DFT results

Au(111) on N-ended Ta2N(0001) (ε-Fe2N structure) by r2SCAN+rVV10 -> work of separation 1.28 J/m², work of adhesion (at most twice the metal's surface energy) 1.28 J/m², contact angle 87 degrees, spacing 1.92 Å
TiGe2F8 (space group P21/c) by HSE06 hybrid DFT -> calculated band gap 4.34 eV
Mn4Co2GeSi (space group P-4m2) by r2SCAN meta-GGA -> volume 12.0 Å³/atom
TaNb14Fe (space group P4/mmm) by r2SCAN meta-GGA -> Curie temperature 231 K, mean field temperature 306 K, Curie Weiss temperature 306 K
InAsSe3 (space group C2/m), Se_i center, growth conditions giving the lowest defect formation energy by r2SCAN+rVV10 with HSE06 band edges (remark: further charges may be stable) -> formation energy with Fermi level in mid gap -0.03 eV
MgAlBO4 (space group Pnma) by r2SCAN meta-GGA -> bulk modulus 180 GPa
In2GaAlP3Sb (space group Cm), +1% (001) biaxial strain by optB88-vdW -> energy relative to the unstrained cell 1.444 meV/atom, mean in-plane stress, positive in tension 0.856 GPa
strontium palladium zinc arsenide (Sr2Pd3ZnAs4) (space group P-4m2) by r2SCAN meta-GGA -> density 7.09 g/cm³
DyCu3S3 (space group R-3) by r2SCAN meta-GGA (remark: 4f levels left out) -> energy above hull 0.0 meV/atom, density 6.13 g/cm³; vs experiment: DyCu3S3 (trigonal, P-3): density = 5.94 g/cm³ (pycnometric)
InAlSb2 (space group Cmmm) by optB88-vdW -> calculated band gap 0.00 eV
BiCuPtSe3 (space group P212121) by r2SCAN meta-GGA -> formation energy -0.38 eV/atom
calcium aluminum arsenide (Ca3Al2As4) (space group C2/c) by r2SCAN meta-GGA -> strongest infrared line 339 cm-1, strongest infrared line's intensity 529 km/mol, total infrared intensity 3766 km/mol, highest polar longitudinal frequency 367 cm-1
Rb2PbSe2O8 (space group R-3m) by r2SCAN meta-GGA -> hole mass (harmonic mean over directions) 2.786 m_e
SrCa2Cu9 intermetallic (space group R-3m) by r2SCAN meta-GGA -> absorption of a small sphere in water (400 to 700 nm) 29 μm²/μm³, absorption of a small sphere in water (700 to 1350 nm) 3.0 μm²/μm³
LaPdGa5 intermetallic (space group P4/mmm) by r2SCAN meta-GGA -> reflectance (450 nm) 64 %, reflectance (550 nm) 68 %, reflectance (633 nm) 69 %, reflectance (650 nm) 68 %
ordered Ca3As1.5P0.5 (space group P21/c) by r2SCAN+rVV10 -> elastic constant (C44) 17.9 GPa, elastic constant (C55) 4.9 GPa, elastic constant (C66) 24.4 GPa, elastic constant (C15) -1.9 GPa, elastic constant (C25) -3.7 GPa, elastic constant (C35) 0.5 GPa
zirconium platinum silicide (Zr2PtSi2) (space group Immm) by r2SCAN meta-GGA -> elastic constant (C44) 124 GPa, elastic constant (C55) 101 GPa, elastic constant (C66) 110 GPa
nickel manganese fluoride (NiMnF6) (space group R-3), F 1s level, reference: LiF, in space group 225 by r2SCAN meta-GGA -> initial state part of the shift 2.85 eV, screening part of the shift -1.67 eV
lithium thallium titanium telluride (LiTlTiTe3) (space group P21/m) by r2SCAN+rVV10 -> formation energy -0.75 eV/atom
KP4N7 (space group Pnma) by r2SCAN meta-GGA -> highest phonon frequency 1360 cm-1, highest longitudinal phonon frequency at gamma 1360 cm-1, mean phonon frequency 591 cm-1, Debye temperature of the mean phonon frequency 1134 K, widest phonon gap 145 cm-1, zero point energy 109.9 meV/atom
TiAsTe (space group Immm) by r2SCAN meta-GGA -> volume 20.3 Å³/atom; vs experiment: volume = 20.00 Å³/atom (153 K, diffraction)
ZrNb4S8 (space group P63/mmc) by r2SCAN meta-GGA -> formation energy -1.47 eV/atom
ordered spinel LiFe5O8 by r2SCAN+U -> mean Bader basin volume (Li) 2.9 Å³, mean Bader basin volume (Fe) 8.2 Å³, mean Bader basin volume (O) 12.7 Å³
sodium lutetium bromide (Na3LuBr6) (space group P-31c) by HSE06 hybrid DFT -> calculated band gap 5.83 eV